{"formula": "CsMn₂SbCl₈", "sg": "R32", "xc": "HSE06", "calculated smallest valence-to-conduction band separation at the same k-point [eV]": 3.83, "calculated SOC-corrected band gap [eV]": 3.56}
{"formula": "Rb₂LaDySe₄", "sg": "P2/m", "xc": "HSE06", "remark": "4f levels left out", "calculated smallest valence-to-conduction band separation at the same k-point [eV]": 2.82}
{"formula": "Ca2Mg(BO3)2", "sg": "C2/m", "xc": "HSE06", "calculated smallest valence-to-conduction band separation at the same k-point [eV]": 6.30, "calculated SOC-corrected band gap [eV]": 6.26}
{"formula": "KSnF3", "sg": "P-1", "xc": "HSE06", "calculated smallest valence-to-conduction band separation at the same k-point [eV]": 4.38, "calculated SOC-corrected band gap [eV]": 4.29, "calculated spin-orbit-corrected direct band-gap energy [eV]": 4.37}
{"formula": "Cu2HgSiTe2Se2", "sg": "C2", "xc": "HSE06", "calculated smallest valence-to-conduction band separation at the same k-point [eV]": 0.83}
{"formula": "KTlIn2Cl8", "sg": "I-4", "xc": "HSE06", "calculated smallest valence-to-conduction band separation at the same k-point [eV]": 4.71, "calculated SOC-corrected band gap [eV]": 4.53, "calculated spin-orbit-corrected direct band-gap energy [eV]": 4.62}
{"formula": "Cs₂CaMnI₆", "sg": "P-3m1", "xc": "HSE06", "calculated smallest valence-to-conduction band separation at the same k-point [eV]": 3.82, "calculated SOC-corrected band gap [eV]": 3.67}
{"formula": "Ba2TcO4", "sg": "I4/mmm", "xc": "HSE06", "calculated smallest valence-to-conduction band separation at the same k-point [eV]": 3.07, "ρ_calc [g/cm^3]": 6.73, "energy above the lowest-energy combination of other phases [meV atom⁻¹]": -27}
{"formula": "Li₃NdY₂Se₆", "sg": "C2/m", "xc": "HSE06", "remark": "4f levels left out", "calculated smallest valence-to-conduction band separation at the same k-point [eV]": 2.86}
{"formula": "zirconium magnesium molybdate", "sg": "Pna2₁", "xc": "HSE06", "calculated smallest valence-to-conduction band separation at the same k-point [eV]": 5.00}
{"formula": "AgGaSeS", "sg": "Cc", "xc": "HSE06+D3", "calculated smallest valence-to-conduction band separation at the same k-point [eV]": 1.92, "calculated SOC-corrected band gap [eV]": 1.90, "ρ_calc [g/cm^3]": 5.37, "energy above the lowest-energy combination of other phases [meV atom⁻¹]": 3, "measured": "AgGaSeS (alloy, I-42d): band gap 2.33 eV (nanostructure, UV-vis absorption edge extrapolation)"}
{"formula": "CsLiPuSe₃", "sg": "Cmcm", "xc": "HSE06", "calculated smallest valence-to-conduction band separation at the same k-point [eV]": 1.36}
{"formula": "CsLiO", "sg": "R-3m", "xc": "optB86b-vdW", "calculated smallest valence-to-conduction band separation at the same k-point [eV]": 1.96}
{"formula": "Rb₂KCuF₆", "sg": "Fm-3m", "xc": "HSE06", "calculated smallest valence-to-conduction band separation at the same k-point [eV]": 4.39}
{"formula": "Li₅AmO₆", "sg": "C2/m", "xc": "HSE06", "calculated smallest valence-to-conduction band separation at the same k-point [eV]": 2.07}
{"formula": "C₂H₇CuNO₆P₂", "sg": "P2₁/c", "xc": "HSE06", "calculated smallest valence-to-conduction band separation at the same k-point [eV]": 4.41}